compound & symmetry & system & method & directionally averaged lattice contribution to the thermal conductivity at 300 K (MLFF + BTE) [W m⁻¹ K⁻¹] & largest principal value of the lattice thermal conductivity tensor at 300 K (machine learning interatomic potential, phonon BTE) [W m⁻¹ K⁻¹] & smallest eigenvalue of κ$_{lat}$ (ML potential, phonon BTE, T = 300 K) [W m⁻¹ K⁻¹] & κ$_{ph}$ anisotropy ratio (max/min, 300 K, MLFF + BTE) & average isotopically pure lattice thermal conductivity at 300 K (BTE, machine-learning potential) [W m⁻¹ K⁻¹] & average phonon linewidth-to-frequency ratio at 300 K from the Boltzmann transport equation with a machine-learned interatomic potential [%] & expt. \\
\hline
Be$_2$SiO$_4$ & I$\bar{4}$2d & temperature: 300 & Boltzmann equation in PET-OMAD, on a structure that the potential relaxed and DFT didn't & 74.47 & 74.49 & 74.43 & 1.00 & 75.37 & 0.33 & - \\
AlLiO$_2$ & R$\bar{3}$m & temperature: 300 & Boltzmann equation in PET-MAD, on a structure that the potential relaxed and DFT didn't & 23.40 & 29.85 & 10.50 & 2.84 & 24.38 & 1.43 & AlLiO2 (P41212): thermal conductivity 13.5 W/(m K) (300 K, experimental value quoted from Ortiz et al.) \\
ordered Mg$_{0.75}$Zn$_{0.25}$S & P$\bar{4}$3m & temperature: 300 & Boltzmann equation in PET-MAD, on a structure that the potential relaxed and DFT didn't & 21.41 & 21.41 & 21.41 & 1.00 & 22.87 & 0.64 & - \\
TiPtSi & F-43m & temperature: 300 & Boltzmann equation in PET-MAD, on a structure that the potential relaxed and DFT didn't & 36.96 & 36.96 & 36.96 & 1.00 & 38.35 & 0.39 & - \\